Calculated properties

NiLiO2 in P-1
functional: r²SCAN
density ρ: 4.98 g/cm3
energy relative to competing phases: 43 meV atom⁻¹
E_coh per atom: 4.49 eV atom⁻¹
expt.: NiLiO2 (layered, R-3m): density 4.7 g/cm³

PbRb2Cl4 in I4/mmm
functional: r²SCAN+rVV10
theoretical E_g^dir: 2.89 eV

CrMn2O6 in P1
functional: r²SCAN+U
density ρ: 4.84 g/cm3

LiAgS in Fddd
functional: HSE
theoretical E_g^dir: 2.22 eV

MoTiC in P3m1
functional: GGA-PBEsol
length of lattice vector a: 2.988 angstrom
unit-cell edge length c: 4.775 angstrom
density ρ: 7.011 g/cm3
nearest-neighbor distance averaged over all atoms: 2.102 angstrom
average distance d_avg from Mo to the 3 nearest atoms: 2.108 angstrom

rock-salt AgBr in Fm-3m
functional: GGA-PBEsol
Poisson's ratio ν_H in the Hill approximation: 0.406
longitudinal acoustic velocity (polycrystalline average): 3.124 km s⁻¹
polycrystalline transverse sound velocity: 1.245 km s⁻¹
Debye temperature Θ_D from the average sound velocity: 148.0 K
expt.: Poisson's ratio 0.399 (rock salt, single crystal, 300 K, Hill average of measured single-crystal constants, ultrasonic pulse), longitudinal speed of sound 2.9 km/s, Debye temperature 144 K

TaOCl2 in C2/m
functional: r²SCAN
density ρ: 5.27 g/cm3
E_coh per atom: 5.46 eV atom⁻¹

ZrPtGe in F-43m
functional: LDA
volume per atom: 19 Å³/atom
expt.: ZrPtGe (Pnma): volume 16.91 Å³/atom (295 K, diffraction)

Fr3AlCl6 in P42/m
functional: r²SCAN+rVV10
density ρ: 4.79 g/cm3
energy relative to competing phases: 11 meV atom⁻¹

Mg3Ti4Nb2N9 in I41/a, compare: mixture
functional: GGA-PBEsol
V_0 (PBEsol): 9.72 Å³/atom
E_form at the PBEsol level: -1.487 eV atom⁻¹

BPO4 in C2221
functional: HSE
enthalpy of formation: -2.4 eV atom⁻¹

Bi3Ag4Mg4Sb in P-43m
functional: GGA-PBEsol
enthalpy of formation: -0.2 eV atom⁻¹

GaMg3 in Pm-3m
functional: r²SCAN
volume per atom: 20 Å³/atom

PdMnF4 in Pmmm
functional: r²SCAN+U
largest atomic magnetic moment: 4.26 μ_B
magnetization: 0.00 T
min(E_non-FM) − E_FM: -81 meV per magnetic atom

Ag3CoC6N6 in P-31m
functional: TASK
theoretical difference between the minimum direct gap and the fundamental gap with the TASK functional: 0.18 eV

MoZrN2 in P4/nmm
functional: r²SCAN
DOS within ~0.2 eV of E_F: 0.673 states/eV per atom

Zr2SnC MAX phase in P63/mmc
functional: GGA-PBEsol
thermal pressure coefficient at 300 K (PBEsol): 3.04 MPa/K
PBEsol magnitude of the mean linear thermal expansivity at T = 300 K: 7.4 ppm/°C

O3-RhNaO2
functional: GGA-PBEsol
electron effective mass m*: 0.85 mₑ

PbNi3 in Pm-3m
functional: WC
remark: doubtful: the average over energy may be far from the value at the Fermi level itself, and can even change the other way
DOS within ~0.2 eV of E_F: 0.709 states/eV per atom
average v_F: 1.357 10⁵ m/s

AgKS in Pnma
functional: GGA-PBE
magnetic moment per atom: 0.0 μB/atom

HgPbF6 in R-3
functional: HSE
theoretical E_g^dir: 3.09 eV

TiBa2RaS5 in I4/mcm
functional: r²SCAN+rVV10
ΔE_rxn for S(s) loss: 2.13 eV per S atom
first-step mass loss due to S release: 3.0 %

Ti2CSn MAX phase in P63/mmc, uniaxially strained by +2% along [0001], zero transverse strain
functional: GGA-PBEsol
remark: doubtful: the result may have an error that comes from the set-up or the analysis
c-axis resistivity due to electron-phonon scattering at 300 K: 27.62 μΩ·cm

InLiGe2Se4 in C2/m
functional: r²SCAN+rVV10
volume per atom: 22 Å³/atom

Pt3Ta2Se8 in Pbam
functional: HSE
theoretical E_g^dir: 1.32 eV

Ba3O4I2 in C2/c
functional: r²SCAN+rVV10
enthalpy of formation: -2.1 eV atom⁻¹

LiGe2Cl3 in P-3m1
functional: r²SCAN+D4
density ρ: 2.74 g/cm3
energy relative to competing phases: 56 meV atom⁻¹

YOTeBr in P4/nmm
functional: r²SCAN+rVV10
enthalpy of formation: -2.4 eV atom⁻¹

W2MoO9 in P4/mmm
functional: GGA-PBE
length of lattice vector a: 3.830 angstrom
unit-cell edge length c: 11.49 angstrom
density ρ: 5.988 g/cm3
nearest-neighbor distance averaged over all atoms: 1.914 angstrom
minimum first-shell distance around O: 1.909 angstrom
maximum distance from O to its first-shell neighbors: 1.919 angstrom

NaNCO in R3m, +2% (0001) biaxial strain, out-of-plane dimension fixed
functional: GGA-PBEsol
direction-averaged hole mass m_h (harmonic mean): 2.573 mₑ
strain energy: 1.171 meV atom⁻¹
average in-plane stress (tensile positive): 0.867 GPa

defect chalcopyrite ZnGa2S4 in I-4, on the lattice of CdGa2S4
functional: LDA
electron effective mass m*: 0.20 mₑ

demicheleite-(I) (BiSI) in Pnma
functional: r²SCAN+D4
enthalpy of formation: -0.5 eV atom⁻¹
expt.: formation enthalpy -121.2 kJ/mol (powder, 298 K, EMF with an ionic-liquid electrolyte)